Calculated properties

| Compound | Space group | Case | measured | Theory | Remark | Result |
|---|---|---|---|---|---|---|
| EuRuO$_{4}$ | Pbcn | - | - | DFT-r2SCAN | - | V/N 13.5 Å³/atom |
| CePtGe | Pmmn | - | - | DFT-r2SCAN | - | E$_{form}$ -1.17 eV atom⁻¹ |
| LaPt$_{5}$ on top of Ge(100) | - | - | - | r2SCAN with HSE06 band edges | this method failed its lab check | n-type SBH 0.65 eV; p-type SBH 0.00 eV |
| CsCl-type nickel monoaluminide | - | (211) facet, non-spin-polarized | NiAl (Pm-3m): work function = 4.8 eV (single crystal, (110) face) | DFT-r2SCAN | - | workfunction 4.68 eV |
| BaZn$_{3}$V$_{2}$O$_{8}$(OH)$_{2}$ | R$\bar{3}$m | vacancy on the oxygen sublattice, 18h site at (0.16, 0.84, 0.56) | - | DD-RSH-CAM | By its imaginary polar vibration the perfect crystal would distort at 0 K, and these numbers are for the undistorted form | (2+/1+) level relative to the valence band maximum 3.45 eV |
| FeCr$_{2}$IrO$_{8}$ | Cmmm | 193Ir Mössbauer resonance | - | DFT-r2SCAN | - | Ir Mössbauer shift δ (w.r.t. Ir metal) -0.07 mm/s |
| largely disordered LaW/HfSiO$_{4}$ gate stack, interfacial oxygen 4.5 nm⁻² | - | - | - | r2SCAN with HSE06 band edges | a learned potential made the glass; doubtful | p-type SBH 5.001 eV |
| MnV$_{2}$TeO$_{7}$ | P$\bar{1}$ | (001) facet | - | DFT-r2SCAN | - | surface ionization potential 4.89 eV |